Calculated properties

DFT (r2SCAN) run on rhombohedral ordered ZnS0.75Te0.25 (R3m, #160), under an applied pressure of 6 GPa finished: cell volume per atom = 20.1 Å³ per atom
DFT (PBEsol) run on trigonal ScAl5B2N8 (P3m1, #156) finished: cell volume per atom = 9.8 Å³ per atom
r2SCAN+rVV10 run on orthorhombic BaTe3 (Pmm2, #25) finished: cell volume per atom = 37.2 Å³ per atom
DFT (r2SCAN) run on ScZr2Cu (Immm) finished: cell volume per atom = 20.5 Å³ per atom
SOGGA run on rhombohedral CaPdCu2 (R3m, #160) finished: cell volume per atom = 18.1 Å³ per atom
PET-MAD-S 1.6 (machine-learned potential) run on tetragonal CsRbBr2F2 (I4mm, #107) finished: cell volume per atom = 29.0 Å³ per atom
PET-OMat-S (machine-learned potential) run on tetragonal Mg2AgInSe4 (I-42m, #121), under biaxial strain of +1.5% in the (100) plane finished: cell volume per atom = 28.1 Å³ per atom
r2SCANh run on InTh3N5 (P4/ncc) finished: cell volume per atom = 16.4 Å³ per atom
DFT (PBEsol) run on triclinic CsSiS3 (P-1, #2) finished: cell volume per atom = 27.4 Å³ per atom
DFT-LDA run on tetragonal HfTiNbSn (P4mm, #99) finished: cell volume per atom = 18.4 Å³ per atom
DFT (r2SCAN) run on orthorhombic Ba3TaN3 (Cmcm, #63) finished: cell volume per atom = 23.3 Å³ per atom
r2SCAN+U run on trigonal LiMnAlF6 (P-31c, #163) finished: cell volume per atom = 10.6 Å³ per atom
MACE-MPA-0 (machine-learned potential) run on trigonal HfTi2Au9 (P-3m1, #164) finished: cell volume per atom = 18.1 Å³ per atom
DFT (r2SCAN) run on tetragonal CaNi2SiP (I4mm, #107) finished: cell volume per atom = 14.6 Å³ per atom
DFT (PBEsol) run on Pd5AuC2 (C2) finished: cell volume per atom = 13.2 Å³ per atom
MACE-MPA-0 (machine-learned potential) run on hexagonal NbIr3 (P6_3/mmc, #194) finished: cell volume per atom = 15.1 Å³ per atom [expt.: NbIr3 (Pm-3m): volume = 14.75 Å³/atom (diffraction)]
DFT (PBEsol) run on ZnGeAs2 (Aem2) finished: cell volume per atom = 22.5 Å³ per atom [expt.: ZnGeAs2 (I-42d): volume = 22.40 Å³/atom (diffraction)]
DFT (r2SCAN) run on cubic CuVO3 (Im-3, #204) finished: cell volume per atom = 9.4 Å³ per atom
DFT (r2SCAN) run on tetragonal Ca2Pt4AlSi3 (P-4m2, #115) finished: cell volume per atom = 17.6 Å³ per atom
rSCAN run on Ti2Pt2GeC (R3m) finished: cell volume per atom = 16.0 Å³ per atom
rev-vdW-DF2 run on trigonal V2Pt3S5Se5 (P3m1, #156) finished: cell volume per atom = 19.5 Å³ per atom
DFT (r2SCAN) run on orthorhombic KRbAg2O4 (Amm2, #38) finished: cell volume per atom = 20.0 Å³ per atom
r2SCAN+rVV10 run on TlHoGeBr6 (P312) finished: cell volume per atom = 34.5 Å³ per atom
DFT (r2SCAN) run on tetragonal SmCo9Si4 (I4/mcm, #140) finished: cell volume per atom = 12.2 Å³ per atom [expt.: volume = 12.45 Å³/atom (diffraction)]
DFT (r2SCAN) run on SrPbNb2O8 (C2/m) finished: cell volume per atom = 17.0 Å³ per atom
r2SCAN+rVV10 run on monoclinic BiScIn2S6 (P2_1/m, #11), nonmagnetic calculation finished: cell volume per atom = 21.8 Å³ per atom
SG4 run on Ir2Ga2Sn (P-3m1) finished: cell volume per atom = 17.1 Å³ per atom
DFT-LDA run on tetragonal Li3PSe4 (I-42m, #121) finished: cell volume per atom = 21.6 Å³ per atom
DFT (r2SCAN) run on orthorhombic Sr2CuO3 (Immm, #71) finished: cell volume per atom = 14.5 Å³ per atom [expt.: volume = 14.54 Å³/atom (diffraction)]
DFT (r2SCAN) run on rhombohedral MgRh4Zn2Sn (R-3m, #166) finished: cell volume per atom = 14.4 Å³ per atom
r2SCAN+rVV10 run on monoclinic PSe (P2_1/c, #14) finished: cell volume per atom = 26.4 Å³ per atom
DFT (r2SCAN) run on tetragonal MgTiN2 (I4_1/amd, #141) finished: cell volume per atom = 9.7 Å³ per atom